Calculated properties

TlNbF6 [R-3] / DFT (r2SCAN) / electron density of states mass: 17 m_e / effective density of conduction states at 300 K: 1.7e+21 per cm³ / distance to the next conduction band: 0.00 eV / hole mass: 2.1 m_e / hole density of states mass: 4.3 m_e / effective density of valence states at 300 K: 2.2e+20 per cm³
cubic perovskite caesium magnesium fluoride / DFT (r2SCAN) / shear modulus: 42.8 GPa / Young's modulus: 107 GPa / Poisson ratio: 0.25 / density: 4.82 g/cm³ / hydrostatic bulk modulus: 72.9 GPa / universal anisotropy index: 0.49
γ-MnS [P63mc] / DFT (r2SCAN) / formation energy: -1.12 eV/atom; vs measured: MnS (Fm-3m): formation enthalpy = -214 kJ/mol (298 K, thermochemical tables)
Lu₂Sc₃AgSe₈ [R3m] / DFT (r2SCAN) / lowest optical phonon at the zone centre (negative if imaginary): 53.73 cm⁻¹
MgPb3SnS5 [R3m], -1.2% uniaxial strain along [0001] / DFT (r2SCAN) / lowest optical phonon at the zone centre (negative if imaginary): 31.19 cm⁻¹
RbBi₃S₅ [Pnma], evaluated at temperature T = 300 K / r2SCAN+rVV10 / frequency below which heat is carried (50%): 30 cm-1 / frequency below which heat is carried (90%): 127 cm-1
Re(10-10)/TeO₃(11-20) / r2SCAN+rVV10 (remark: this method failed a lab check: work of separation) / work of separation: 4.86 J/m²
Sr₃Si₂P₄ [C2/c] / HSE06 + spin-orbit coupling / undoped Seebeck coefficient (900 K): -582 μV/K
NaCr₃O₈(10-1) slab [C2/m], outermost layer 2 O, subsurface 2 O and Cr / r2SCAN+U / filled surface states above valence top: 0.36 eV / tensile surface stress averaged over directions: 0.2 N/m
Ta₁₁NbCr₄ [Pm-3m] / PET-OMat-S (machine-learned potential) / bulk modulus: 191 GPa
Ti₄Ir₅Zn [P4/mmm] / DFT (r2SCAN) / field gradient Vzz (Zn): -0.60 ×10²¹ V/m² / field gradient's asymmetry (Zn): 0.00 / quadrupole coupling size (Zn): 1.76 MHz / highest NQR line (Zn): 0.527 MHz
Ta₃Ru₂Rh [P4/mmm] / DFT (r2SCAN) / reflectance (450 nm): 54 % / reflectance (550 nm): 54 % / reflectance (633 nm): 53 % / reflectance (650 nm): 53 %
a-N₅₇.₁₄Si₄₂.₈₆, Br interstitial defect, arithmetic mean over sites / hybrid DFT (HSE06) (remark: this method missed its lab check in oxides; a learned potential made the glass) / vertical level above valence band (charge +1 to 0): 3.33 eV / vertical level below conduction band (charge +1 to 0): 0.89 eV / vertical level above valence band (charge 0 to -1): 2.51 eV / vertical level below conduction band (charge 0 to -1): 1.71 eV
TlBa2Cr2F11 [I4/mmm] / r2SCAN+U shifted to the HSE06 gap / refractive index at 589 nm (across c): 1.57 / refractive index at 589 nm (along c): 1.56
Co₂NiGa₈ [Cmmm] / DFT (r2SCAN) / quadrupole coupling size (Ni): 13.5 MHz / highest NQR line (Ni): 7.52 MHz
Ag(001) in contact with IrO₂(101) / r2SCAN+rVV10 / work of separation: 1.57 J/m² / work of adhesion (at most twice the metal's surface energy): 1.57 J/m² / contact angle: 78 degrees / spacing: 1.82 Å
GaAlP₂ [R3m], missing Al atom / r2SCAN with HSE06 band edges / emission width at 300 K (electron capture at charge +3): 0.25 eV
ZnBeTe₂ [P-4m2] / hybrid DFT (HSE06) / volume: 25.6 Å³/atom
V9S8 [P1] / DFT (r2SCAN) / rms displacement along one axis at 0 K (V): 0.042 Å / rms displacement along one axis at 0 K (S): 0.047 Å
CaMnIn5 [P4/mmm] / DFT (r2SCAN) / interband ε2 (0.5 eV): 70 / interband ε2 (0.75 eV): 52 / interband ε2 (1 eV): 55 / interband ε2 (1.25 eV): 37 / interband ε2 (1.5 eV): 32 / interband ε2 (2 eV): 26
LaNiSn₂ [Cmcm] / DFT (r2SCAN) / bulk modulus: 83 GPa
Sr2Ir3O9 [I23] / DFT (r2SCAN) (remark: metallic, and in good metals electrons carry most of the heat) / bulk over shear modulus: 1.67 / longitudinal sound speed: 4.88 km/s / transverse sound speed: 2.81 km/s / mean sound speed: 3.12 km/s / Debye temperature: 388 K / minimum lattice thermal conductivity: 1.0 W/(m K)
SrRh2SiP [I4mm] / DFT (r2SCAN) / interband ε2 (0.5 eV): 42 / interband ε2 (0.75 eV): 27 / interband ε2 (1 eV): 20 / interband ε2 (1.25 eV): 16 / interband ε2 (1.5 eV): 14 / interband ε2 (2 eV): 15
CrI₃(0001) deposited on BeO(10-10) / r2SCAN+rVV10 with HSE06 band edges / valence offset (film less substrate): 2.47 eV / conduction offset (film less substrate): -5.65 eV